r2SCAN gives Ti3CoRh2 (P4/mmm) an energy above the convex hull of 10 meV per atom, an E_coh per atom of 5.61 eV per atom, a Fermi-level density of states of 0.90 per eV per atom, a band-structure Sommerfeld coefficient γ_band of 12.72 mJ/(mol K²) and a crystal density of 7.90 g/cc.

r2SCAN+rVV10 gives Hf2VTe4 (C2/m) an energy above the convex hull of 6 meV per atom, an E_coh per atom of 4.88 eV per atom, a Fermi-level density of states of 0.37 per eV per atom, a band-structure Sommerfeld coefficient γ_band of 6.02 mJ/(mol K²), a crystal density of 8.50 g/cc and a ΔEf with SOC of -0.825 eV per atom.

r2SCAN gives Ba2MgIn7 (P-4m2) an energy above the convex hull of 2 meV per atom, an E_coh per atom of 2.76 eV per atom, a Fermi-level density of states of 0.27 per eV per atom, a band-structure Sommerfeld coefficient γ_band of 6.3 mJ/(mol K²) and a crystal density of 6.15 g/cc.

As measured, ScPt (CsCl type, Pm-3m) has a Sommerfeld coefficient of 2.64 mJ/(mol K²). As measured, ScPt (Pm-3m) has a formation enthalpy of -209.6 kJ/mol. r2SCAN predicts that ScPt (Cmcm) has an energy above the convex hull of 0.0 meV per atom, an E_coh per atom of 6.17 eV per atom, a Fermi-level density of states of 0.53 per eV per atom, a band-structure Sommerfeld coefficient γ_band of 2.50 mJ/(mol K²), a crystal density of 11.01 g/cc and a ΔEf with SOC of -1.295 eV per atom.

r2SCAN predicts that SrGa2Al (Pnma) has an energy above the convex hull of 12 meV per atom, an E_coh per atom of 3.25 eV per atom, a Fermi-level density of states of 0.27 per eV per atom, a band-structure Sommerfeld coefficient γ_band of 2.60 mJ/(mol K²) and a crystal density of 4.63 g/cc.

r2SCAN gives Sc2Ru3Zn (R-3m) an energy above the convex hull of 60 meV per atom, an E_coh per atom of 5.12 eV per atom, a Fermi-level density of states of 0.61 per eV per atom, a band-structure Sommerfeld coefficient γ_band of 8.70 mJ/(mol K²) and a crystal density of 7.82 g/cc.

r2SCAN gives CeScS3 (Cmcm) an energy above the convex hull of 0.0 meV per atom, an E_coh per atom of 5.70 eV per atom, a Fermi-level density of states of 0.09 per eV per atom, a band-structure Sommerfeld coefficient γ_band of 1.10 mJ/(mol K²) and a crystal density of 4.28 g/cc.

r2SCAN gives Hf3VRu4 (P4/mmm) an energy above the convex hull of 52 meV per atom, an E_coh per atom of 6.80 eV per atom, a Fermi-level density of states of 0.25 per eV per atom, a band-structure Sommerfeld coefficient γ_band of 4.80 mJ/(mol K²), a crystal density of 12.83 g/cc and a ΔEf with SOC of -0.685 eV per atom.